Calculated properties

formula	space group	case	experiment	method	remark	highest phonon wavenumber at q = 0 (without LO–TO splitting) [1/cm]
CaMg3	Fm-3m	-	-	r²SCAN	without LO-TO splitting	238
V3S2	I4/mmm	-	-	r2SCAN+rVV10	without LO-TO splitting	413
Li2CdSiSe2Te2	Fmm2	-	-	GGA-PBEsol	without LO-TO splitting	404
triclinic SnPF7	P1	-	-	r2SCAN+rVV10	without LO-TO splitting	844
tetragonal Hg2CuBSe4	I-4	-	-	GGA-PBEsol	without LO-TO splitting	545
cubic Mn-Co-In compound Mn2CoIn	F-43m	(111) biaxial strain, ε = -1%	-	CHGNet 0.3.0 (machine-learned potential)	not the ground state; without LO-TO splitting	204
rock-salt CaO	-	+0.8% [110] uniaxial strain	unstrained CaO (Fm-3m): highest zone-centre phonon = 295 cm⁻¹ (infrared dielectric response)	LDA	without LO-TO splitting	295
tetragonal MnTl2Cl5Br	I4mm	-	-	HSE06	without LO-TO splitting	352
monoclinic CsTiBr3 (cesium titanium bromide)	C2/m	-	-	r2SCAN+U+rVV10	without LO-TO splitting	254
monoclinic HfB2O5	P21/c	-	-	r²SCAN	without LO-TO splitting	1152
SrMgAsH	P3m1	-	-	LDA	doubtful: it relaxed to a cell whose proportions differ from the given one's by over 8%; without LO-TO splitting	813
trigonal Al4AsSb3	P3m1	-	-	GGA-PBEsol	without LO-TO splitting	351
orthorhombic ZnCu2SiSe2Te2	Fmm2	-	-	LDA	without LO-TO splitting	373
monoclinic MgGeO3	P21/m	(001) biaxial strain, ε = +1.2%	unstrained MgGeO3 (R-3): highest zone-centre phonon = 722 cm⁻¹ (powder, Raman and infrared spectroscopy)	r2SCAN+D3(BJ)	without LO-TO splitting	864
orthorhombic Hf4O (hafnium oxide)	Fdd2	-	-	GGA-PBEsol	without LO-TO splitting	461
trigonal Al3N2P	P3m1	-	-	GGA-PBEsol	without LO-TO splitting	746
tetragonal Zr-Ru-Zn compound ZrRu2Zn	P4/mmm	-	-	BLYP	without LO-TO splitting	205
trigonal Ge3N4	P31c	(11-20) biaxial strain, ε = +3.6%	unstrained Ge3N4 (Fd-3m): highest zone-centre phonon = 856 cm⁻¹ (powder, Raman spectroscopy)	GGA-PBEsol	without LO-TO splitting	833
monoclinic ScLaRu2O6 (scandium lanthanum ruthenium oxide)	C2/m	-	-	MACE-MPA-0 (machine-learned potential)	without LO-TO splitting	860
KNaCu2Br4	I222	-	-	PET-OMat-S (machine-learned potential)	without LO-TO splitting	293
orthorhombic Ta-Nb-Ni compound TaNbNi	Fmmm	-	-	GGA-PBEsol	without LO-TO splitting	333
KAs	P212121	-	-	r2SCAN+rVV10	without LO-TO splitting	216
hexagonal CsScS2 (cesium scandium sulfide)	P63/mmc	6 GPa	-	r²SCAN	without LO-TO splitting	398
monoclinic NbAg3S2TeSe	Cm	(001) biaxial strain, ε = +2%	-	GGA-PBEsol	without LO-TO splitting	389
ZnVMoO4	C2/c	-	-	r2SCAN+U	without LO-TO splitting	651
Zr4AuIn3	P4/mmm	-	-	HSE06	without LO-TO splitting	189
K4Fe3F12	C2/m	-	-	r2SCAN+U	has imaginary modes; without LO-TO splitting	579
orthorhombic Ni-Au-Cu compound NiAu2Cu	Pmmm	-	-	HSE06	without LO-TO splitting	211
monoclinic MoPO5	C2/c	-	-	MACE-MPA-0 (machine-learned potential)	without LO-TO splitting	982
trigonal Ti3SSe5	P3m1	-	-	r2SCAN+rVV10	without LO-TO splitting	355
monoclinic GeSeS	P2/m	at the lattice parameters of SiSeS	-	r2SCAN+D3(BJ)	without LO-TO splitting	385
monoclinic Mg2Pt3O8 (magnesium platinum oxide)	C2/m	-	-	r²SCAN	without LO-TO splitting	694